Measurements on KCrSe2 (R-3m, hexagonal axes, Z = 3, single crystal, 100 K, single-crystal X-ray diffraction) yield a unit cell volume of 276 Å³. By experiment, one obtains for TaAs (body-centered tetragonal, I41md, 8 atoms per cell) a unit cell volume of 137 Å³.